Simulation summary

With r2SCAN+rVV10, we obtain for KTlO (potassium thallium oxide) (C2/m) a volume of 22.7 Å³/atom. Experimentally, it has a volume of 23.41 Å³/atom (diffraction).

With r2SCAN+rVV10, we obtain for HoNiSb (F-43m) a volume of 20.4 Å³/atom. As measured, it has a volume of 20.74 Å³/atom (diffraction).

Calculations on Pnma SrZrO3(101) on Pm-3m SrTiO3(100), fit 2 with HSE06 (remark: this method missed its lab check) yield a valence offset (film less substrate) of -0.41 eV and a conduction offset (film less substrate) of 1.57 eV. When the interface of SrZrO3 with SrTiO3 is measured, the valence band offset is 0.5 eV (SrTiO3's edge is the higher).

With r2SCAN, we obtain for YZrCo (P21/m) a largest spin moment within a sphere of 0.93 μB.

Calculations on HfV2B6 (hafnium vanadium boride) (P6/mmm) with r2SCAN yield a shear modulus of 236 GPa, a Young's modulus of 550 GPa, a Poisson ratio of 0.16, a density of 7.47 g/cm³, a hydrostatic bulk modulus of 270 GPa and a universal anisotropy index of 0.18.

With r2SCAN, we obtain for intermetallic Co3Pd5 (P4/mmm) a plasma frequency of 6.28 eV, a rms Fermi velocity of 5.12 ×10⁵ m/s, a resistivity times mean free path of 8.20 ×10⁻¹⁶ Ω m², a lowest plasma frequency of 5.54 eV, a highest plasma frequency of 6.62 eV and a resistivity times mean free path along best axis of 6.72 ×10⁻¹⁶ Ω m².

With r2SCAN+rVV10, we obtain for tetragonal LaBiOS2 a bulk modulus of 64 GPa.

Calculations on MgMnAu2O6 (magnesium manganese gold oxide) (C2/c) with r2SCAN+U yield an energy above hull of 166 meV/atom, a density of 8.06 g/cm³ and a formation energy with spin-orbit coupling of -1.165 eV/atom.

With PBEsol, we obtain for Ba2Y2Ag2SeS5 (Cm) a transverse speed of sound in a polycrystal of 2.376 km/s and an elastic Debye temperature of 273.2 K.

Calculations on Sr6Ca2YO9 (strontium calcium yttrium oxide) (P-31m) with r2SCAN+rVV10 yield an energy of formation of -3.09 eV/atom.

With a hydrogen-like model (on r2SCAN's band mass), we obtain for Cl_i in PdSi64 (palladium silicide) (P-43m) (remark: a hydrogen-like estimate) a defect's donor level, below the conduction-band bottom of 0.04 eV and a defect's deepest level, from the nearer band edge of 0.04 eV.

With HSE06, we obtain for K6TiF12 (R-3) a sizes of the largest moments within atomic spheres (F) of 0.34 μB.

With r2SCAN+rVV10, we obtain for intermetallic RbKAuBi (Pbcm) a net moment of 0.00 μB/atom.

Calculations on intermetallic WNi2Ag (P4/mmm) with HSE06 yield a density of states within about 0.2 eV of the Fermi level of 0.389 states/eV per atom and a mean Fermi velocity of 6.259 10⁵ m/s.

With r2SCAN+rVV10, we obtain for Pb2CdO2Cl2 (C2/m) a bulk modulus of 36 GPa.

With PBEsol, we obtain for Hf2Zr2O (P-3m1) a lowest optical phonon at the zone centre (negative if imaginary) of 25.67 cm⁻¹.

With r2SCAN, we obtain for Pb4SSe2Te (R3m) (at 3 GPa) a lowest optical phonon at the zone centre (negative if imaginary) of 39.51 cm⁻¹.

With r2SCAN+rVV10, we obtain for ZnGe2Br6 (C2/c) an energy above hull of 26 meV/atom, a cohesive energy of 2.76 eV/atom and a density of 4.25 g/cm³.

With r2SCAN, we obtain for HoY3N4 (holmium yttrium nitride) (Pm-3m) a density of 6.95 g/cm³ and an energy above competing phases of 1 meV/atom.

With r2SCAN, we obtain for intermetallic TaV2Ga2 (P4/mbm) a states at Fermi level with spin-orbit coupling of 0.39 per eV per atom.

Calculations on As on Se's site in wurtzite MgSe (P63mc) with DD-RSH-CAM (remark: further charges may be stable) yield a transition level above valence band (+3/+1) of 1.11 eV, a transition level below conduction band (+3/+1) of 3.52 eV, a transition level above valence band (+1/0) of 1.45 eV, a transition level below conduction band (+1/0) of 3.18 eV, a transition level above valence band (0/-1) of 2.15 eV and a transition level below conduction band (0/-1) of 2.48 eV.

With r2SCAN, we obtain for intermetallic ZrCu2 (Cmcm) a width of hyperbolic range of 0.00 eV and a mean interband ε2 from 800 to 2500 nm of 34.

Calculations on HfB2 (10-11)/Ca (110) with r2SCAN+rVV10 yield a work of separation of 2.11 J/m², a shortest distance across of 2.61 Å and a contact potential of 1.46 eV.

With r2SCAN, we obtain for SrIrO3 (strontium iridium oxide) (C2/c) a width of hyperbolic range of 1.15 eV and a mean interband ε2 from 800 to 2500 nm of 0.41.